Computed values

formula  space group  case  functional  remark  result  measured
Ag$_{2}$GeTe$_{4}$Zn  I-4  -  r²SCAN  -  bulk modulus B 46 GPa  -
As$_{4}$AuCu$_{3}$La$_{2}$  P-4m2  -  r²SCAN  -  nearest-neighbour Cu–As distance 2.38 Å; nearest-neighbour Au–As distance 2.63 Å; nearest-neighbour La–As distance 3.25 Å  -
Mn$_{2}$S$_{4}$Zr  P4$_{1}$22  -  r²SCAN  -  Zr atomic magnetic moment μ(Zr) -0.04 Bohr magnetons  -
ordered CdTe$_{0.25}$Se$_{0.5}$S$_{0.25}$  I-42m  at 300 K  r2SCAN+rVV10  -  phonon thermal conductivity along the a axis 4.1 W/(m·K); LTC along the b-axis 4.1 W/(m·K); κ$_{ph}$ ∥ c 4.0 W/(m·K)  -
COSe  R3m  -  WC  doubtful: it includes the strain energy of another functional's geometry  E$_{f}$ -0.27 eV atom⁻¹  -
Cu$_{3}$F$_{2}$Se$_{2}$  P2$_{1}$/c  -  r²SCAN  -  average atomic basin volume of copper from Bader analysis 13.0 Å3; average atomic basin volume of selenium from Bader analysis 26.5 Å3; average atomic basin volume of fluorine from Bader analysis 13.6 Å3  -
orthorhombic neodymium orthoferrite  -  -  PBE0  -  volume per atom 11.8 Å3/atom  volume 11.82 Å³/atom (293 K, diffraction)
rutile magnesium fluoride  P4$_{2}$/mnm  -  r²SCAN  -  volume per atom 10.8 Å3/atom  volume 10.87 Å³/atom (diffraction)
stannite Cu$_{2}$HgS$_{4}$Sn  -  aluminum on the tin site, in the growth that favours it most  r2SCAN with HSE06 band edges  -  formation energy with the Fermi level at midgap 0.48 eV  -
Hf$_{3}$Ni$_{2}$Si$_{4}$(010) slab  C2/m  7.8 Å film  r²SCAN  -  γ$_{surf}$ 2.01 J m-2  -
Mg3Al2O6  R3m  -  r2SCAN+rVV10  -  E$_{f}$ -3.04 eV atom⁻¹  -
GaNi$_{6}$Sb  P4/mmm  -  r²SCAN  metallic, and in good metals electrons carry most of the heat  Pugh's ratio B/G 2.23; longitudinal sound velocity v$_{L}$ 5.72 km/s; shear-wave speed c$_{s}$ 3.03 km/s; average acoustic velocity 3.38 km/s; Debye temperature 443 K; minimum phonon thermal conductivity 1.3 W/(m·K)  -
orthorhombic Ca$_{3}$GeO (011)/hexagonal MoSe$_{2}$ (0001) interface, coincidence cell 2  -  -  r2SCAN+rVV10  -  work of separation W$_{sep}$ 0.682 J m-2; shortest film–substrate distance 2.77 Å; interfacial dipole -0.872 eV  -
Au$_{2}$Sb  P6$_{3}$/mmc  -  r²SCAN  -  e-ph resistivity at 300 K (I ∥ ab) 15.70 μΩ·cm; ρ$_{ph}$(300 K) along c 21.95 μΩ·cm; electron-phonon interaction constant lambda 0.651; electron mean free path λ (300 K) 7.355 nm  -
ordered Mg$_{0.125}$Cd$_{0.875}$Te  F-43m  -  r2SCAN+rVV10 and r2SCAN  -  dominant Raman mode frequency 141 1/cm; percentage of the total Raman spectral area in the strongest line 49; Raman scattering efficiency S of the strongest mode 92 ×10⁻⁹ per cm per sr; total Raman scattering efficiency S 190 ×10⁻⁹ per cm per sr; directionally averaged high-frequency permittivity 7.08  -
AgCu$_{4}$Pt$_{4}$Ti  Pmmm  at 10 GPa  PBEsol  -  min. optical phonon freq. at Γ (imag. as negative) 48.34 1/cm  -